- C20H34N4O18U2 in P-1: r2SCAN+rVV10 shear modulus 7.4 GPa, Young's modulus 19.6 GPa, Poisson ratio 0.32, density 2.58 g/cm³, hydrostatic bulk modulus 17.4 GPa, universal anisotropy index 2.0
- Ruddlesden-Popper Ba3Zr2S7 in P4_2/mnm: r2SCAN+rVV10 shear modulus 24.3 GPa, Young's modulus 64.9 GPa, Poisson ratio 0.34, density 4.26 g/cm³, hydrostatic bulk modulus 66.4 GPa, universal anisotropy index 1.7; vs observed: Young's modulus = 69 GPa (nanoindentation of a single crystal)
- V2W2Cr in C2/m: r2SCAN shear modulus 89.8 GPa, Young's modulus 241 GPa, Poisson ratio 0.34, density 12.5 g/cm³, hydrostatic bulk modulus 259 GPa, universal anisotropy index 0.56
- Hf3NbGa2 in Cmmm: r2SCAN shear modulus 59.7 GPa, Young's modulus 155 GPa, Poisson ratio 0.30, density 11.3 g/cm³, hydrostatic bulk modulus 128 GPa, universal anisotropy index 0.50
- HfZrFe2Ir2Al2 in P-4m2: r2SCAN shear modulus 122 GPa, Young's modulus 308 GPa, Poisson ratio 0.26, density 11.6 g/cm³, hydrostatic bulk modulus 211 GPa, universal anisotropy index 0.01
- Li2CdSiO4 in Pmn21: r2SCAN shear modulus 42.7 GPa, Young's modulus 111 GPa, Poisson ratio 0.29, density 4.15 g/cm³, hydrostatic bulk modulus 83.5 GPa, universal anisotropy index 0.60
- LaPt2O4 in P4_2/mmc: r2SCAN shear modulus 49 GPa, Young's modulus 126 GPa
- Sc6MoO12 in R-3: r2SCAN shear modulus 80 GPa, Young's modulus 209 GPa
- Ag2Cd2GaAsSe6 in Cm: r2SCAN shear modulus 13 GPa, Young's modulus 35 GPa
- Sc2GaTe in P2_1/m: r2SCAN shear modulus 46 GPa, Young's modulus 115 GPa
- RuCu2Al3 in P4/mmm: r2SCAN shear modulus 91.9 GPa, Young's modulus 231 GPa, Poisson ratio 0.26, density 6.54 g/cm³, hydrostatic bulk modulus 159 GPa, universal anisotropy index 0.37
- Ba6Ag5Sn in Immm: r2SCAN shear modulus 12.6 GPa, Young's modulus 32.5 GPa, Poisson ratio 0.28, density 5.88 g/cm³, hydrostatic bulk modulus 25.1 GPa, universal anisotropy index 0.15